[DFT (r2SCAN)] Zr4FeIr in I422: net magnetic moment μ = 0.0 μ_B/atom
[r2SCAN+U] CsFe2P6O18 in C2/m: net magnetic moment μ = 0.0 μ_B/atom
[r2SCAN+rVV10] Ba4Rh in Cmce, no. 64: net magnetic moment μ = 0.1 μ_B/atom
[r2SCAN+rVV10] NaScCl4 in Pbcn: net magnetic moment μ = 0.0 μ_B/atom
[DFT (r2SCAN)] Co2CuTi3 in P4/mmm, no. 123: net magnetic moment μ = 0.2 μ_B/atom
[r2SCAN+U] MoO6Zr2 in P-1, no. 2 (remark: the magnetic order is undecided): net magnetic moment μ = 0.2 μ_B/atom
[DFT (r2SCAN)] Al3SnTi12 in Pmmm, no. 47: net magnetic moment μ = 0.8 μ_B/atom
[DFT (r2SCAN)] CrB-type BNi: net magnetic moment μ = 0.0 μ_B/atom
[r2SCAN+rVV10] PtTe4 in R-3m, no. 166: net magnetic moment μ = 0.0 μ_B/atom
[r2SCAN+U] CrO12P3TiZn in R3c, no. 161: net magnetic moment μ = 0.2 μ_B/atom
[r2SCAN+rVV10] C10H12Co2N2O10 in P2_1/c, no. 14: net magnetic moment μ = 0.0 μ_B/atom
[DFT (r2SCAN)] F3HfLi5O12Ta6 in P-6c2, no. 188: net magnetic moment μ = 0.0 μ_B/atom
[DFT (PBEsol)] Be7SnTe8 in P3m1, no. 156: net magnetic moment μ = 0.0 μ_B/atom
[r2SCAN+U] MoO4P in Cmcm, no. 63: net magnetic moment μ = 0.0 μ_B/atom
[M05-2X] RbCrVCl6 in P-31c: net magnetic moment μ = 0.7 μ_B/atom
[r2SCAN+rVV10] B4N2O3 in Cm, no. 8: net magnetic moment μ = 0.0 μ_B/atom
[PBEsol+SOC] ZrMoSi6 in P4/mmm: net magnetic moment μ = 0.0 μ_B/atom
[DFT (r2SCAN)] GeMnPd in Pnma, no. 62: net magnetic moment μ = 0.0 μ_B/atom [measured: GeMnPd (P-62m): saturation moment per atom 1.167 μB (powder, 6 K, saturation magnetization)]
[r2SCAN+rVV10] Heusler LuCu2In in Fm-3m: net magnetic moment μ = 0.0 μ_B/atom
[hybrid DFT (HSE06)] Gd2O12W3 in P2_13, no. 198 (remark: the magnetic order is undecided): net magnetic moment μ = 0.0 μ_B/atom
[DFT (r2SCAN)] MnPtSi in P-6m2, no. 187: net magnetic moment μ = 1.2 μ_B/atom [measured: MnPtSi (Pnma): saturation moment per atom 0.9667 μB (powder, in a saturating field, 1.8 K, SQUID magnetometry)]
[r2SCAN+rVV10] Mg7Hg7ZnTcSe8S8 in Pm: net magnetic moment μ = 0.2 μ_B/atom
[DFT (r2SCAN)] Mn3P in I-4, no. 82, -0.8% uniaxial strain along [001]: net magnetic moment μ = 2.3 μ_B/atom
[hybrid DFT (HSE06)] MnS3Sn in P2_1/m, no. 11, spins ferromagnetic: net magnetic moment μ = 1.0 μ_B/atom
[DFT (r2SCAN)] MnPd3Zn4 in P4/mmm, no. 123, -2% biaxial strain in the (001) plane: net magnetic moment μ = 0.4 μ_B/atom
[DFT-LDA] GeTi3 in I-4, no. 82: net magnetic moment μ = 0.0 μ_B/atom
[optB88-vdW] L12-ordered Fe3Pt, +3% uniaxial strain along [110]: net magnetic moment μ = 2.1 μ_B/atom [measured: unstrained Fe3Pt (Cu3Au (L1_2) type, ordered, Pm-3m): saturation moment per atom 2.2 μB (extrapolated to 0 K, magnetization)]
[DFT (r2SCAN)] Au2LaO16S4 in C2/m, no. 12: net magnetic moment μ = 0.0 μ_B/atom
[r2SCAN+U] AlO4V2 in I4_1/amd, no. 141: net magnetic moment μ = 0.0 μ_B/atom
[DFT (r2SCAN)] BiHoO3 in R3c, no. 161 (remark: 4f moments left out): net magnetic moment μ = 0.0 μ_B/atom
[DFT (r2SCAN)] AlCoNi2 in I4/mmm, no. 139: net magnetic moment μ = 0.5 μ_B/atom
[DFT (r2SCAN)] Fe3Rh2 in R-3m, no. 166: net magnetic moment μ = 2.3 μ_B/atom [measured: Fe0.6Rh0.4 (alloy): saturation moment per atom 2.26 μB (0 K)]